Computed values

crystal	symmetry	case	method	theoretical energy band gap [eV]	lab value
Ca7NiIr2O12	R32	-	HSE06	1.28	-
NaInS2	R-3m	-	HSE06	2.80	band gap = 2.3 eV
magnesium cadmium cobalt fluoride (MgCdCo2F8)	Cmmm	-	HSE06	4.50	-
BiGaF8	C2/m	-	an optimally tuned hybrid with spin-orbit coupling	7.48	-
iron silicide (Fe5Si3)	Cmmm	spin polarization neglected	r²SCAN	0.00	Fe5Si3 (P63/mcm): band gap = 0 eV (metallic, no gap)
K2Au2SnS4	P-1	-	HSE06	2.67	band gap = 2.78 eV
TaTi2Mo3	P4/mmm	-	HSE06	0.00	-
perovskite SrIrO3	Pnma	-	HSE06	0.61	band gap = 0 eV (a metal, no gap)